* rhombohedral La₂Si₆O₁₅ (#167): a learned potential, harmonic, at constant volume, on a structure that the potential relaxed and DFT didn't constant-volume heat capacity C_V at 298 K (MLIP, harmonic approximation) 363 J/(mol K)
* alpha-AgGaO2 (R-3m): PET-OMAD-S (machine-learned potential) entropy at 298.15 K 89.84 J/(mol K)
* trigonal LiMnGeF₇ (#143): a learned potential, harmonic, on a structure that the potential relaxed and DFT didn't upper-to-lower edge frequency ratio of the lowest phonon band gap (machine-learning potential, 1 if no gap) 1.04, zero-point energy from a machine-learned potential 59.5 meV/atom, harmonic lattice entropy at 298 K from ML force field phonons 216 J/(mol K)
* α-KHF₂: DFT (PBEsol) (remark: doubtful) mean linear thermal expansivity at room temperature 47.82 ppm/°C, linear thermal expansion coefficient perpendicular to the c axis at room temperature 41.96 ppm/°C, linear expansion coefficient α_∥c at room temperature 59.55 ppm/°C, Grüneisen constant γ at room temperature 1.899, isobaric heat capacity at room temperature 75.72 J/(mol K), entropy at 298.15 K 102.56 J/(mol K); vs experiment: heat capacity = 76.82 J/(mol K) (tetragonal, 298 K), standard entropy = 104.3 J/(mol K) (298.15 K, evaluated compilation)